Experiment gives LaNi5 (CaCu5 type, P6/mmm, Z = 1) a unit cell volume of 87 Å³. Experiments find that LiVO2 (O3, R-3m, hexagonal axes, Z = 3) has a unit cell volume of 103 Å³. Experiment gives UOTe (PbFCl type, P4/nmm, 6 atoms per cell) a unit cell volume of 120 Å³. Experiments find that Na2ZnSi2O6 (Fdd2, 88 atoms per cell, diffraction) has a unit cell volume of 1130 Å³. Experiments find that MgTiO3 (R-3, hexagonal axes, Z = 6, diffraction) has a unit cell volume of 308 Å³. Experiment gives CeAuSb2 (tetragonal, high-temperature parent phase, P4/nmm, Z = 2, 7 K, synchrotron powder XRD) a unit cell volume of 199 Å³. Experiment gives PuCoGa5 (HoCoGa5 type, P4/mmm, 7 atoms per cell) a unit cell volume of 122 Å³. Experiment gives EuIO (P4/nmm, Z = 2, diffraction) a unit cell volume of 146 Å³. Experiments find that Yb2Te4SO14 (P-1, Z = 2, 100 K, diffraction) has a unit cell volume of 581 Å³. Experiments find that HoRu4B4 (LuRu4B4 type, I41/acd, 72 atoms per cell) has a unit cell volume of 829 Å³. Experiment gives Cs3Y2I9 (P63/mmc, Z = 2, diffraction) a unit cell volume of 1300 Å³. Experiment gives Zn2VO(PO4)2 (tetragonal, I4cm, 56 atoms per cell, powder XRD) a unit cell volume of 719 Å³.